Computed values

DFT-r2SCAN predicts that TlInSiTe₄ [I4̄, No. 82] has an atomic volume of 36.5 Å³ per atom.
WC gives tetragonal LaC₂ (-1.2% biaxial strain in the (001) plane) an atomic volume of 16.3 Å³ per atom. As measured, unstrained LaC2 (I4/mmm) has a volume of 16.95 Å³/atom (diffraction).
r2SCAN+rVV10 gives LiSO₃F [C2/m, No. 12] an atomic volume of 12.2 Å³ per atom. In the lab, it shows a volume of 13.50 Å³/atom (diffraction).
rev-vdW-DF2 predicts that β-cristobalite-type GeO2 [I-42d] has an atomic volume of 16.0 Å³ per atom. Experimentally, GeO2 (P42/mnm) has a volume of 9.20 Å³/atom (diffraction).
DFT-PBEsol gives TiNbAl2 [I4/mmm] an atomic volume of 16.0 Å³ per atom.
RPBE predicts that B₂AsSb [R3m, No. 160] has an atomic volume of 16.5 Å³ per atom.
r2SCAN+rVV10 predicts that Cu₂AgAu₇AlO₂ [R3m, No. 160] has an atomic volume of 14.6 Å³ per atom.
DFT-r2SCAN gives IrSn₄ [Ccce, No. 68] an atomic volume of 23.2 Å³ per atom. As measured, IrSn4 (I41/acd) has a volume of 22.66 Å³/atom (diffraction).
GFN1-xTB (tight binding) gives SnSi₅ [P2/m, No. 10] an atomic volume of 23.3 Å³ per atom.
DFT-r2SCAN gives Li₂IrTlH₆ [R3m, No. 160] an atomic volume of 10.6 Å³ per atom.
DFT-r2SCAN predicts that SrRhO3 [Imma] has an atomic volume of 12.1 Å³ per atom.
DFT-r2SCAN predicts that CuMgMn₃O₈ [C2/m, No. 12] has an atomic volume of 10.7 Å³ per atom.
DFT-PBE predicts that TlI [Fm3̄m, No. 225] has an atomic volume of 45.3 Å³ per atom. In experiments on TlI (Pm-3m), the volume is 36.99 Å³/atom (diffraction).
r2SCAN+rVV10 predicts that CuAu-ordered GaAlN2 [P-4m2] (-0.5% biaxial strain in the (001) plane) has an atomic volume of 10.8 Å³ per atom.
DFT-r2SCAN gives DyMg5CuAg3 [P4mm] an atomic volume of 19.3 Å³ per atom.
r2SCAN+rVV10 predicts that NaAlGeO₄ [P2/m, No. 10] has an atomic volume of 10.0 Å³ per atom.
DFT-r2SCAN predicts that Cr₂VS₃ [P6₃/mcm, No. 193] has an atomic volume of 16.0 Å³ per atom.
DFT-r2SCAN predicts that MgTcGe₄ [I4/mcm, No. 140] has an atomic volume of 17.4 Å³ per atom.
DFT-r2SCAN predicts that KAlO2 [I-42d] has an atomic volume of 14.3 Å³ per atom. As measured, KAlO2 (Pbca) has a volume of 14.35 Å³/atom (diffraction).
SevenNet-0 (machine-learned potential) gives ordered Hf₀.₅Zr₀.₅O₂ [Pc, No. 7] an atomic volume of 11.5 Å³ per atom.
DFT-PBEsol predicts that FeTeSe [Pmn2₁, No. 31] has an atomic volume of 18.1 Å³ per atom.
r2SCAN+U gives Mn4NI5 [I-4] an atomic volume of 33.9 Å³ per atom.
rev-vdW-DF2 gives Sr2N [R-3m] an atomic volume of 28.9 Å³ per atom.
DFT-r2SCAN predicts that Y6NiGaGe [Immm] has an atomic volume of 25.8 Å³ per atom.
r2SCAN+rVV10 predicts that Cs3PoBr [P3m1] has an atomic volume of 53.5 Å³ per atom.
DFT-r2SCAN gives Y2WO6 [C2/m] an atomic volume of 15.8 Å³ per atom. Experiment gives Y2WO6 (P212121) a volume of 12.98 Å³/atom (diffraction).
DFT (LDA) gives LaGa₂ [P6/mmm, No. 191] an atomic volume of 22.6 Å³ per atom. In the lab, it shows a volume of 23.72 Å³/atom (293 K, diffraction).
DFT-PBEsol gives hexagonal La₂O₃ [P3̄m1, No. 164] an atomic volume of 15.9 Å³ per atom. As measured, La2O3 (Ia-3) has a volume of 18.62 Å³/atom (diffraction).
DFT-r2SCAN gives EuBiS₂F [P4/nmm, No. 129] an atomic volume of 22.1 Å³ per atom.
DFT (LDA) gives Ta [Im3̄m, No. 229] an atomic volume of 17.1 Å³ per atom. In the lab, it shows a volume of 18.06 Å³/atom (diffraction).
RPBE gives zinc blende GaP (at 1 GPa) an atomic volume of 21.5 Å³ per atom. Measurements on GaP (F-43m) at ambient pressure find a volume of 20.24 Å³/atom (diffraction).
DFT-r2SCAN gives BaIn₂Te₄ [I4̄2d, No. 122] an atomic volume of 40.5 Å³ per atom.